Calculated properties

formula & space group & system & observed & method & remark & volume per atom [Å³ per atom] \\
\hline
SrCu₀.₅Pt₁.₅Sb₂ & #129 & randomly mixed alloy & - & r2SCAN & The cell didn't keep the structure that is given, since the atoms of one kind of site moved 0.30 Å together, so its values are those of a distorted form & 23.2 \\
LTO Nd₂NiO₄ & - & - & volume = 13.04 Å³/atom (diffraction) & r2SCAN+U & - & 13.1 \\
BaClLuO₆ & #149 & - & - & PBEsol & - & 14.5 \\
Ni₄PtZr & #216 & at 7.5 gigapascals & - & EAM (force field) & - & 12.2 \\
L12 scandium trialuminide & #221 & - & - & BEEF-vdW & - & 17.2 \\
IPdSe₂ & #51 & - & - & optB86b-vdW & - & 24.6 \\
AlAs₂In₃P₂ & #38 & [001] axis strained uniaxially by +0.5% & - & r2SCAN & - & 25.7 \\
CdMg₂S₄Zn & #156 & under biaxial strain of +2.4% in the (0001) plane & - & PBEsol & - & 22.8 \\
GeMnO₄ & #31 & - & - & r2SCAN & - & 9.3 \\
W3Se2S4 & P-6m2 & - & - & r2SCAN+rVV10 & - & 19.5 \\
Sb2AsTe & R-3m & - & - & r2SCAN+rVV10 & - & 27.3 \\
Al₈NiSc₂ & #123 & - & - & r2SCAN & - & 16.4 \\
CuTi₃ & #221 & - & CuTi3 (P4/mmm): volume = 15.53 Å³/atom (diffraction) & r2SCAN+rVV10 & - & 15.4 \\
Hf₂TcZn & #225 & - & - & r2SCAN & - & 17.5 \\
Ca₂Mg₄Zn₃ & #12 & - & - & r2SCAN & - & 23.0 \\
Gd₇Mo₇O₃₀ & #148 & - & - & r2SCAN+U & - & 12.3 \\